Computed values

rock salt TaC [Fm-3m], biaxially strained by +1% in the (001) plane
functional: SevenNet-l3i5 (machine-learned potential)
lowest zone-center optical phonon frequency (negative if imaginary): 465.4 cm-1

CdCN2 [R-3m]
functional: HSE06
theoretical band gap: 3.64 eV

MnLiO2 [R-3m]
functional: PBE
calculated density: 4.64 g cm⁻³
energy relative to competing phases: 65 meV atom⁻¹
cohesive energy of the solid: 4.74 eV atom⁻¹
total density of states (TDOS) at EF: 0.30 per eV per atom
experiment: MnLiO2 (orthorhombic, Pmmn): density 4.2 g/cm³

HfS2 [P2_1/c]
functional: PBEsol
V/N: 19.4 Å³ per atom

NaSCN [Pnma]
functional: HSE06
theoretical lowest direct bandgap: 5.44 eV

GaBNP [P3m1], biaxially strained by +3% in the (0001) plane
functional: PBEsol on HSE06 bands+SOC
electron mobility (directional average, 300 K): 838.6 cm2/V·s
directionally averaged electron mobility in the plane of the applied strain at T = 300 K: 752.0 cm2/V·s
μe,⊥(300 K) along the strain-plane normal: 1012 cm2/V·s
directionally averaged hole mobility at 300 K: 165.8 cm2/V·s
μh (strain-plane average, 300 K): 212.5 cm2/V·s
hole mobility perpendicular to the strained plane at 300 K: 72.37 cm2/V·s

NO2PF6 [R-3]
functional: optB86b-vdW
theoretical lowest direct bandgap: 3.12 eV

TaTi2Ge2 [Pmc2_1]
functional: r2SCAN
magnetization M: 0.00 Bohr magnetons per atom

La2CaTe4 [I-42d]
functional: G₀W₀@r²SCAN
theoretical minimum direct gap minus fundamental gap from G0W0, excluding exciton binding: 0.02 eV

AlGaRu [P4/nmm]
functional: r2SCAN
ΔEf: -0.56 eV atom⁻¹

BiIn2Te2 [R-3m]
functional: r²SCAN+rVV10
ΔEf: -0.33 eV atom⁻¹

Nb2Ta2Pb3O13 [Pmma], Tl_Pb
functional: r2SCAN
Huang–Rhys parameter S of the defect center: 19.5

CdI2-type HfSe2, biaxially strained by +2% in the (0001) plane
functional: MACE-MPA-0+D3(BJ) (machine-learned potential)
lowest zone-center optical phonon frequency (negative if imaginary): 113.2 cm-1

Ni3O4 [C2/m]
functional: r²SCAN+U
calculated density: 5.83 g cm⁻³
total density of states (TDOS) at EF: 0.09 per eV per atom

LiBO2 [R-3m]
functional: r2SCAN
magnetization M: 0.00 Bohr magnetons per atom

alpha-AlH3
functional: PBE0
theoretical lowest direct bandgap: 4.604 eV
experiment: optical gap 3.72 eV (powder, UV-vis diffuse reflectance absorption edge)

Cd4S2TeSe [P-4m2], 1 + 1 superlattice
functional: PET-MAD-S 1.6 (machine-learned potential)
G_VRH: 16.01 GPa
Hill-averaged Young's modulus: 43.44 GPa
elastic stiffness coefficient c11: 77.83 GPa
elastic stiffness coefficient c12: 30.33 GPa
elastic stiffness coefficient c13: 44.06 GPa
elastic stiffness coefficient c33: 61.06 GPa

Ce3SiCl2 [Immm]
functional: r2SCAN
theoretical band gap: 0.00 eV

Fe2TlNaO6 [R3]
functional: r²SCAN+U
calculated density: 6.77 g cm⁻³
total density of states (TDOS) at EF: 0.046 per eV per atom

Ir4Re2BaP2 [P4/mmm]
functional: r2SCAN
calculated density: 14.29 g cm⁻³
cohesive energy of the solid: 6.45 eV atom⁻¹
total density of states (TDOS) at EF: 0.309 per eV per atom

K4H3Br [Pm-3m]
functional: PBE
polycrystalline transverse sound velocity: 2.305 km/s
Debye characteristic temperature from elastic data: 246.8 K

GaAs, doped with 10^19.6 cm⁻³ Mg, grown at 475 °C with anion share 0 and 10^−1 bar of hydrogen, annealed at 475 °C
functional: r²SCAN
log10 of the free hole concentration p in cm⁻³: 19.41
acceptor energy level: 0.0208 eV
log₁₀(compensating charge density/cm⁻³): 18.68
supersaturation (μ − μ_sat): 0.485 eV

TaLiN2 [R-3m]
functional: PET-OMat-S (machine-learned potential)
lowest zone-center optical phonon frequency (negative if imaginary): -250.4 cm-1

Cu2SrP4 [Fddd]
functional: r2SCAN
calculated density: 4.44 g cm⁻³
cohesive energy of the solid: 3.85 eV atom⁻¹
total density of states (TDOS) at EF: 0.123 per eV per atom

Li2SiAs2 [Ibam]
functional: r2SCAN
calculated density: 3.18 g cm⁻³
cohesive energy of the solid: 3.21 eV atom⁻¹

Ta2KS4 [Pmm2]
functional: r²SCAN with the coupling to phonons
linear specific heat coefficient at the r2SCAN level: 8.18 mJ/(mol K²)

AuTlRb2S2 [C2/c]
functional: r²SCAN+rVV10
calculated density: 5.47 g cm⁻³
energy relative to competing phases: 51 meV atom⁻¹
cohesive energy of the solid: 3.15 eV atom⁻¹

CsCa(N3)Cl2 [P2/m]
functional: HSE06
theoretical band gap: 5.68 eV

Ni4ZnO8 [C2/m]
functional: r²SCAN+U
remark: the magnetic order is undecided
largest site-resolved magnetic moment: 1.57 Bohr magnetons
saturation magnetization: 0.17 T
magnitude of the spin polarization at the Fermi level: 100 %
energy of the lowest non-ferromagnetic order relative to the ferromagnetic state: 9.1 meV per magnetic atom

TcP3 [Pnma]
functional: HSE06
theoretical band gap: 0.94 eV

RhScNaH6 [F-43m]
functional: r2SCAN
ΔEf: -0.43 eV atom⁻¹

K [Fm-3m]
functional: PBEsol
calculated density: 0.913 g cm⁻³
mean nearest-neighbour distance: 4.650 Å
cell parameter a: 6.576 Å
⟨d⟩ from the K site to its 12 NNs: 4.650 Å
experiment: K (bcc, Im-3m): density 0.86 g/cm³